Computed values

r2SCAN meta-GGA run on hexagonal niobium diboride finished: volume = 9 Å³ per atom
DFT (PBEsol) run on 3C-SiC in F-43m, +4.5% biaxial strain in the (110) plane finished: volume = 11 Å³ per atom [measured: unstrained SiC (F-43m): volume = 10.35 Å³/atom (diffraction)]
WC run on ScInAlN3 in P3m1 finished: volume = 11 Å³ per atom
r2SCAN+rVV10 run on Pt5Bi4Te2 in P-3m1, nonmagnetic calculation finished: volume = 23 Å³ per atom
r2SCAN meta-GGA run on Li5Zr4N7 in R3m finished: volume = 11 Å³ per atom
r2SCAN meta-GGA run on YbAg2 in Imma finished: volume = 22 Å³ per atom [measured: volume = 22.93 Å³/atom (diffraction)]
PET-OMat-S (machine-learned potential) run on α-aluminium fluoride, under biaxial strain of -1.5% in the (0001) plane finished: volume = 11 Å³ per atom [measured: unstrained AlF3 (R-3c): volume = 10.90 Å³/atom (diffraction)]
DFT (PBEsol) run on A15 Nb3Ga finished: volume = 17 Å³ per atom [measured: volume = 17.21 Å³/atom (diffraction)]
DFT (PBEsol) run on KInTe2 in I4/mcm finished: volume = 33 Å³ per atom [measured: volume = 33.53 Å³/atom (diffraction)]
r2SCAN+rVV10 run on CsIO2 in Amm2 finished: volume = 24 Å³ per atom
PBE+U run on Fe2GeO5 in I41/amd finished: volume = 12 Å³ per atom
DFT (PBEsol) run on C54 titanium disilicide in Fddd, uniaxial strain ε = -1.5% along [010] finished: volume = 14 Å³ per atom [measured: unstrained TiSi2 (Fddd): volume = 14.14 Å³/atom (diffraction)]
DFT (PBE) run on potassium phosphate tribasic in Pmmn finished: volume = 18 Å³ per atom
DFT (PBEsol) run on K5Ba2Sb3 in I4/mmm finished: volume = 43 Å³ per atom
r2SCAN meta-GGA run on Ta6Si3B in P63/mcm finished: volume = 16 Å³ per atom
DFT (PBE) run on hcp rhenium finished: volume = 15 Å³ per atom [measured: volume = 14.71 Å³/atom (diffraction)]
r2SCAN meta-GGA run on Cs2O2 in Cmce finished: volume = 26 Å³ per atom [measured: Cs2O2 (Immm): volume = 26.11 Å³/atom (diffraction)]
r2SCAN meta-GGA run on Li10Ge5IrO18 in C2 finished: volume = 9 Å³ per atom
r2SCAN+rVV10 run on La2ZnAs4 in P-4m2 finished: volume = 24 Å³ per atom
PET-MAD-S 1.6 (machine-learned potential) run on SrSn2 in P4332 finished: volume = 35 Å³ per atom
DFT (PBEsol) run on Cr2CuH2 in I4/mmm finished: volume = 8 Å³ per atom
r2SCAN meta-GGA run on HfFeSi in P-62m finished: volume = 15 Å³ per atom
r2SCAN+D4 run on hexagonal P4O10 in R3c finished: volume = 14 Å³ per atom [measured: volume = 14.59 Å³/atom (diffraction)]
r2SCAN meta-GGA run on BaPtH6 in R-3m finished: volume = 12 Å³ per atom